First-principles data

formula & space group & case & lab value & theory & result \\
\hline
V$_{6}$CS$_{2}$ & #12 & - & - & r²SCAN & nearest neighbours (V–C) 2.01 Å; nearest neighbours (V–S) 2.34 Å \\
Ti$_{4}$S$_{5}$Te$_{3}$ & #156 & - & - & BEEF-vdW & formation energy -1.07 eV per atom \\
PtIr$_{4}$La$_{2}$Ge$_{3}$ & #115 & - & - & r²SCAN & bulk modulus 167 GPa \\
Au$_{4}$PtPd$_{4}$ & #139 & - & - & r²SCAN & permittivity at 633 nm (ε1) -11; permittivity at 633 nm (ε2) 17 \\
CeLiNa$_{2}$F$_{8}$ & #10 & - & - & r2SCAN shifted to the HSE06 gap & onset of direct absorption at 1 per μm 4.33 eV; calculated onset above band gap 0.01 eV; onset of direct absorption at 10 per μm 4.36 eV; direct absorption at 589 nm 0.00 per μm; efficiency of an ideal solar cell 0.5 μm thick by direct absorption 0.0 % \\
GaCuPdSc & #216 & - & - & r²SCAN & wavelength (dip in reflectance) 430 nm; reflectance (dip in reflectance) 31 % \\
BS & R-3m & temperature: 300 & - & r2SCAN+rVV10 & share of the heat-carrying phonons' scattering that is by four-phonon collisions at 300 K by the Boltzmann equation in r2SCAN 2.5 %; free path beyond which half of the heat is carried at 300 K by the Boltzmann equation in r2SCAN 261.1 nm \\
C14H14O4 & P-1 & - & - & r2SCAN+rVV10 & electron mass (along a) 9.4 m_e; electron mass (at 9° from [01−1]) 19 m_e; electron mass (at 18° from [1−1−1]) 35 m_e \\
Au3Zn & I4/mmm & - & Au3Zn (Cmce): volume 16.26 Å³/atom (diffraction) & DFT-LDA & volume 16.0 Å³ per atom \\
RhMnSi & #189 & - & - & r²SCAN & plasma frequency 3.54 eV; rms Fermi velocity 5.21 ×10⁵ m/s; resistivity times mean free path 21.3 ×10⁻¹⁶ Ω m²; lowest plasma frequency 2.45 eV; highest plasma frequency 5.07 eV; resistivity times mean free path along best axis 10.5 ×10⁻¹⁶ Ω m² \\
Ca6N2Te3 & I4/mmm & - & - & r2SCAN+rVV10 & volume 25.6 Å³ per atom \\
filled skutterudite Fe4SmP12 & - & - & - & r²SCAN & states at the Fermi level per eV per atom of its element (Sm 5d) 0.064; states at the Fermi level per eV per atom of its element (Fe 3d) 0.72; states at the Fermi level per eV per atom of its element (P 3p) 0.24 \\